First-principles data

## PW (space group P-6m2)
DFT-r2SCAN results
atomic volume: 14.5 Å³/atom
experimental value: PW (Pnma): volume = 14.39 Å³/atom (diffraction)

## BMg3N3 (space group P4/mmm)
vdW-DF2 results
atomic volume: 11.5 Å³/atom
experimental value: BMg3N3 (P63/mmc): volume = 12.46 Å³/atom (diffraction)

## K3LaU2Te6 (space group C2/m)
r2SCAN+rVV10 results
atomic volume: 37.4 Å³/atom

## AsO3Rb3S (space group P2_1/m)
DFT-r2SCAN results
atomic volume: 22.9 Å³/atom